Calculated properties

monoclinic ScMnF5 (C2/c)
functional: DD-RSH-CAM
calculated largest energy gap near the Fermi level: 9.854 eV
calculated electronic gap between occupied and empty levels: 9.854 eV
maximum spin magnetic moment on a single atom: 4.483 μ_B

Sr2MnGe2O7 (P-421m), neutral Ge-on-Sr antisite, 48-atom cell
functional: DFT-PBEsol
calculated largest energy gap near the Fermi level: 1.040 eV
calculated electronic gap between occupied and empty levels: 1.040 eV
observed: undoped Sr2MnGe2O7 (P-421m): band gap 3.5 eV (powder, diffuse reflectance)

Li3Tl2Br5 (C2/m), neutral Br vacancy (site 3 of 3), 30-atom cell
functional: DFT-HSE06
calculated largest energy gap near the Fermi level: 2.661 eV
calculated electronic gap between occupied and empty levels: 0.575 eV
total spin magnetic moment of the cell: 1 μ_B
maximum spin magnetic moment on a single atom: 0.162 μ_B

orthorhombic Zr3WN6 (Cmc2_1)
functional: B3LYP+SOC
calculated largest energy gap near the Fermi level: 3.113 eV
calculated electronic gap between occupied and empty levels: 3.113 eV

ilmenite lithium niobate
functional: optB86b-vdW
calculated largest energy gap near the Fermi level: 3.980 eV
calculated electronic gap between occupied and empty levels: 3.980 eV
observed: LiNbO3 (R3c): band gap 4.0 eV (approximate)

Hf2TiS6, sheet
functional: HISS
calculated largest energy gap near the Fermi level: 2.051 eV
calculated electronic gap between occupied and empty levels: 2.051 eV

ilmenite-type magnesium metagermanate, Mn_Mg defect, 1/8 substitution
functional: DFT-HSE06
calculated largest energy gap near the Fermi level: 3.937 eV
calculated electronic gap between occupied and empty levels: 3.937 eV
total spin magnetic moment of the cell: 5 μ_B
maximum spin magnetic moment on a single atom: 4.562 μ_B
observed: undoped MgGeO3 (Pbca): optical gap 5.68 eV (polycrystal, 295 K, diffuse reflectance)

rhombohedral NaAgF6 (R-3)
functional: LMBJ
calculated largest energy gap near the Fermi level: 3.737 eV
calculated electronic gap between occupied and empty levels: 3.737 eV

c-boron nitride, Pd_B defect, 1/27 substitution
functional: r²SCANh
remark: doubtful: the moment doesn't fit the electron count, so bands are partly filled on this k-mesh
calculated largest energy gap near the Fermi level: 2.443 eV
calculated electronic gap between occupied and empty levels: 0.000 eV
total spin magnetic moment of the cell: 1.25 μ_B
maximum spin magnetic moment on a single atom: 0.564 μ_B
observed: undoped BN (zincblende, F-43m): band gap 6.4 eV (300 K)

HfVBr6 (P-31m), Se substituting for Br, 1 in 18
functional: r²SCAN0
calculated largest energy gap near the Fermi level: 2.870 eV
calculated electronic gap between occupied and empty levels: 2.870 eV
total spin magnetic moment of the cell: 8 μ_B
maximum spin magnetic moment on a single atom: 2.628 μ_B

Pb6SSeTe4 (P1)
functional: DFT (LDA)
calculated largest energy gap near the Fermi level: 0.633 eV
calculated electronic gap between occupied and empty levels: 0.633 eV

Cs2MgFeC6N6 (Fm-3m), Al substituting for C, 1 in 12
functional: DFT-HSE06
calculated largest energy gap near the Fermi level: 2.297 eV
calculated electronic gap between occupied and empty levels: 2.118 eV
total spin magnetic moment of the cell: 1 μ_B
maximum spin magnetic moment on a single atom: 0.603 μ_B